LaSi (Cmcm) by r2SCAN meta-GGA → enthalpy of formation -0.8 eV per atom [expt.: LaSi (Pnma): formation enthalpy -130 kJ/mol (298 K)]
CsCoCl3 (P63/mmc), +2.25% biaxial strain in the (0001) plane by DFT (PBEsol) → electronic DOS in a window of about ±0.2 eV centered on the Fermi energy 0.903 states/eV per atom, spin polarization around the Fermi energy -98.28 %, maximum site-projected spin moment 2.434 μB, strain energy per atom 2.570 meV atom⁻¹, mean in-plane stress σ_∥ (positive = tensile) 0.771 GPa [expt.: unstrained CsCoCl3 (P63/mmc): ordered moment 3.11 μB (single crystal, for Co, neutron diffraction)]
BeCdGeS3O (P1, No. 1), +2% biaxial strain in the (010) plane by DFT (PBEsol) → volume 19 A^3/atom
CuFeS4 (P2/m, No. 10) by r2SCAN meta-GGA → ⟨V_Bader⟩(Cu) 10.5 Å3, ⟨V_Bader⟩(Fe) 9.5 Å3, ⟨V_Bader⟩(S) 17.4 Å3
LaSc5Ir4 (P4/mmm, No. 123) by r2SCAN meta-GGA → ε″ (interband, 0.5 eV) 84, ε″ (interband, 0.75 eV) 87, ε″ (interband, 1 eV) 61, ε″ (interband, 1.25 eV) 39, ε″ (interband, 1.5 eV) 26, ε″ (interband, 2 eV) 15
Mg2CdCl6 (C2/m, No. 12) by HSE06 hybrid DFT → theoretical smallest direct band-gap energy E_g,dir 5.76 eV, theoretical band-gap energy (incl. SOC) 5.64 eV
Ga0.5V1.5O3 (C2/c, No. 15), substitutionally disordered alloy by HSE06 hybrid DFT → theoretical energy band gap 2.4 eV
brookite TiO2 (Pbca), interstitial Li, in the growth that favours it most by r²SCAN with HSE06 band edges (remark: further charges may be stable) → E_form (E_F at midgap) -1.15 eV